Formula & Space group & experimental value & Functional & Remark & Formation enthalpy [eV per atom] \\
\hline
Ga$_{2}$Al$_{3}$P$_{2}$N$_{3}$ & R3m & - & DFT (LDA) & doubtful: it includes the strain energy of another functional's geometry & -0.68 \\
L10 FePt & - & formation enthalpy -45.9 kJ/mol & vdW-DF2 & - & -0.20 \\
Li2TlCuCl4 & Cmcm & - & DFT-r2SCAN & - & -1.44 \\
D024 TiPd$_{3}$ & - & formation enthalpy -260 kJ/mol (powder, direct synthesis calorimetry) & MACE-MPA-0 (a learned potential that was trained on PBE), at its own relaxed structure and not DFT's & - & -0.64 \\
huntite-type NdCr$_{3}$(BO$_{3}$)$_{4}$ & - & - & r2SCAN+U & - & -2.75 \\
ordered Mg$_{0.2}$Hg$_{0.8}$Te & I$\bar{4}$ & - & r2SCAN+rVV10 & - & -0.32 \\
palladium gold nitride (PdAu$_{3}$N) & Pm$\bar{3}$m & - & DFT-HSE06 & - & 0.63 \\
yttrium tantalum antimonide (YTaSb) & P4/nmm & - & PET-MAD-S 1.6 (machine-learned potential) & - & -0.65 \\
manganese germanide (Mn$_{5}$Ge$_{3}$) & Im$\bar{3}$m & - & DFT-PBEsol & - & -0.08 \\
uranium osmium silicide (U$_{4}$Os$_{7}$Si$_{6}$) & Im$\bar{3}$m & - & DFT-r2SCAN & - & -0.21 \\
K2YUTe4 & P2/m & - & r2SCAN+rVV10 & - & -1.46 \\
silver manganese selenide (AgMnSe$_{2}$) & Cm & - & DFT-r2SCAN & - & -0.50 \\
NiB2O4 & C2/c & - & r2SCAN+U & - & -2.26 \\
ScSeS & P$\bar{1}$ & - & DFT-r2SCAN & - & -1.70 \\
hafnium zirconium nitride (Hf$_{3}$ZrN$_{3}$) & R3m & - & r2SCAN+D3(BJ)-ATM & - & -1.69 \\
Ir$_{5}$BeZn$_{2}$GaAl & P4mm & - & DFT-r2SCAN & - & -0.53 \\